DFT results

Formula & Space group & System & Functional & Remark & Result & expt. \\
\hline
Cu1 Fe1 Pt3 & C2/c, no. 15 & - & r2SCAN & - & Fe magnetic moment 3.43 μ_B; Cu magnetic moment 0.04 μ_B & - \\
B1 O2 Te1 Y1 & Cmc2$_1$, no. 36 & 300 K & r2SCAN & - & frequency at which the normalised accumulated lattice thermal conductivity reaches 50% 54 cm-1; frequency at which the normalised accumulated lattice thermal conductivity reaches 90% 612 cm-1 & - \\
Ta1 W3 & P2/m, no. 10 & - & r2SCAN & - & Ta-projected mean phonon frequency 167 cm-1; W-projected mean phonon frequency 161 cm-1 & - \\
C49 hafnium disilicide & Cmcm, no. 63 & - & r2SCAN & - & thermal pressure coefficient along the a axis at 300 K 3.9 MPa/K; compressive thermal stress along b per unit temperature rise in a fixed cell at 300 K 3.0 MPa/K; thermal pressure slope ∂P$_{th}$/∂T along c at 300 K 3.6 MPa/K & - \\
B2 Be2 O5 & Ima2, no. 46 & temperature: 300 & Boltzmann equation in r2SCAN & - & r2SCAN direction-averaged lattice thermal conductivity κ$_L$ at 300 K 19.1 W/mK; smallest eigenvalue of the κ$_L$ tensor at 300 K (r2SCAN-BTE) 9.84 W/mK; highest-to-lowest directional ratio of lattice thermal conductivity κ$_l$ at 300 K obtained by solving the BTE with r2SCAN force constants 2.89; average phonon linewidth-to-frequency ratio at 300 K from the Boltzmann transport equation with r2SCAN 1.51 %; fractional contribution of intermode tunnelling to κ$_{ph}$ at T = 300 K from the phonon Boltzmann equation in r2SCAN 2.41 % & - \\
indium selenobromide & P2$_1$/c, no. 14 & - & r2SCAN+rVV10 & - & n(In 5s) per atom summed over filled states 1.0; indium 5s band centre (filled states only, valence band top at zero) -5.29 eV; n(In 5p) per atom summed over filled states 1.5; n(Se 4p) per atom summed over filled states 4.5; selenium 4p band centre (filled states only, valence band top at zero) -1.65 eV; n(Br 4p) per atom summed over filled states 5.3 & - \\
orthorhombic perovskite sodium metaantimonate & - & - & r2SCAN & - & shear modulus μ 107 GPa; elastic modulus 259 GPa; Poisson ratio 0.21; mass per unit volume 5.67 g/cm^3; incompressibility K 149 GPa; universal elastic anisotropy index 0.20 & NaSbO3 (R-3): density 4.8 g/cm³ (powder, commercial grade, about 95% pure) \\
GeAsSe glass (atomic ratio Ge:As:Se = 31:38:31) & - & - & r2SCAN+rVV10 & a learned potential made the glass; this method failed its lab check; its conductivities tend to be low & Allen-Feldman thermal conductivity at 600 K 0.191 W/mK & - \\
CaAl4O7 & C2/c & electrons & HSE06+SOC & - & S at carrier concentration 1e+18 cm⁻³ and T = 600 K -481 uV/K; S at carrier concentration 1e+19 cm⁻³ and T = 600 K -286 uV/K; S at carrier concentration 1e+20 cm⁻³ and T = 600 K -115 uV/K & - \\
B2 RuAl & Pm-3m & dilute V solute & r2SCAN & it replaces Al & enthalpy of solution at saturation 0.01 eV; ΔV on adding the solute -0.1 Å³ per solute atom & - \\
B3 Ca4 K1 O9 & Ama2, no. 40 & N incorporated on the O sublattice (N$_{\mathrm{O}}$), Wyckoff site 8c, atomic coordinates 0.03, 0.4, 0.29 & r2SCAN with HSE06 band edges & - & PL FWHM (300 K, electron capture, initial charge 0) 0.78 eV & - \\
dicalcium aluminosilicate & P2$_1$, no. 4 & - & r2SCAN & - & bulk modulus 109 GPa & Ca2Al2SiO7 (alloy, P-421m): bulk modulus 106.1 GPa (synchrotron X-ray diffraction) \\